First-principles data

compound; symmetry; method; magnetic moment per atom [μB/atom]; measured
EuMg2Sb2; #164; LDA; 1.40; saturation moment per atom 1.4 μB (trigonal CaAl2Si2-type, single crystal, in a saturating field, 1.8 K, isothermal magnetization up to 5.5 T)
Sr3NiInO6; #15; r2SCAN+U; 0.09; -
LiCaI3; #11; r2SCAN+rVV10; 0.00; -
CrMoTe4; #1; r2SCAN+rVV10; 0.02; -
Co7Ir; #225; r2SCAN; 1.78; -
Fr2RbEuCl6; #166; r2SCAN+rVV10; 0.60; -
Ti2NiIr2CuAl2; P-4m2; r2SCAN; 0.00; -
UOs3B; #221; PBEsol; 0.13; -